Formula; Symmetry; Method; Result; observed
B2AsBi; P-4m2, #115; r²SCAN; "lowest optical phonon at the zone centre (negative if imaginary) 132.1 cm⁻¹; mean linear thermal expansion coefficient at 300 K 5.423 10⁻⁶/K; thermal expansion coefficient across the c axis at 300 K 5.560 10⁻⁶/K; thermal expansion coefficient along the c axis at 300 K 5.151 10⁻⁶/K; mean Grüneisen parameter at 300 K 0.934; heat capacity at constant pressure at 300 K 75.28 J/(mol K)"; -
ZrN; P6_3/mmc, #194; PBEsol; "lowest optical phonon at the zone centre (negative if imaginary) 180.2 cm⁻¹; mean linear thermal expansion coefficient at 300 K 5.807 10⁻⁶/K; thermal expansion coefficient across the c axis at 300 K 5.432 10⁻⁶/K; thermal expansion coefficient along the c axis at 300 K 6.557 10⁻⁶/K; mean Grüneisen parameter at 300 K 1.696; heat capacity at constant pressure at 300 K 38.96 J/(mol K)"; "ZrN (Fm-3m): linear thermal expansion coefficient 7.03 10⁻⁶/K (ceramic, mean up to this temperature), linear thermal expansion coefficient 7.24 10⁻⁶/K (293 to 1373 K, porosity 4.4%), heat capacity 40.44 J/(mol K) (298.15 K); ZrN (cubic, Fm-3m): linear thermal expansion coefficient 7.2 10⁻⁶/K (293 to 1273 K)"
B3PAsSb; Cm, #8; r²SCAN; "lowest optical phonon at the zone centre (negative if imaginary) 154.9 cm⁻¹; mean linear thermal expansion coefficient at 300 K 3.882 10⁻⁶/K; mean Grüneisen parameter at 300 K 0.804; heat capacity at constant pressure at 300 K 101.46 J/(mol K); entropy at 298.15 K 92.58 J/(mol K)"; -
AgIn2; Fm-3m, #225; PBEsol; "lowest optical phonon at the zone centre (negative if imaginary) 106.4 cm⁻¹; mean linear thermal expansion coefficient at 300 K 19.56 10⁻⁶/K; mean Grüneisen parameter at 300 K 1.953; heat capacity at constant pressure at 300 K 76.59 J/(mol K); entropy at 298.15 K 141.45 J/(mol K)"; -
Heusler TiPd2In; -; PET-OMAD-S (machine-learned potential); "lowest optical phonon at the zone centre (negative if imaginary) 91.64 cm⁻¹; mean linear thermal expansion coefficient at 300 K 15.16 10⁻⁶/K; mean Grüneisen parameter at 300 K 2.773; heat capacity at constant pressure at 300 K 99.80 J/(mol K); entropy at 298.15 K 164.64 J/(mol K)"; -
TiTaNbAl; F-43m, #216; PET-OMAD-S (machine-learned potential); "lowest optical phonon at the zone centre (negative if imaginary) 147.2 cm⁻¹; mean linear thermal expansion coefficient at 300 K 8.437 10⁻⁶/K; mean Grüneisen parameter at 300 K 1.602; heat capacity at constant pressure at 300 K 93.44 J/(mol K); entropy at 298.15 K 124.56 J/(mol K)"; -
KSrMg4; F-43m, #216; PBEsol; "lowest optical phonon at the zone centre (negative if imaginary) 104.4 cm⁻¹; mean linear thermal expansion coefficient at 300 K 26.04 10⁻⁶/K; mean Grüneisen parameter at 300 K 1.353; heat capacity at constant pressure at 300 K 152.40 J/(mol K); entropy at 298.15 K 237.96 J/(mol K)"; -
L12 TiAl3; Pm-3m, #221; PBEsol; "lowest optical phonon at the zone centre (negative if imaginary) 262.6 cm⁻¹; mean linear thermal expansion coefficient at 300 K 11.63 10⁻⁶/K; mean Grüneisen parameter at 300 K 1.622; heat capacity at constant pressure at 300 K 90.92 J/(mol K); entropy at 298.15 K 91.52 J/(mol K)"; "TiAl3 (I4/mmm): linear thermal expansion coefficient 14 10⁻⁶/K; TiAl3 (I4/mmm): heat capacity 90.48 J/(mol K) (powder, 298.15 K, adiabatic calorimetry), standard entropy 92.4 J/(mol K) (powder, 298.15 K, adiabatic calorimetry)"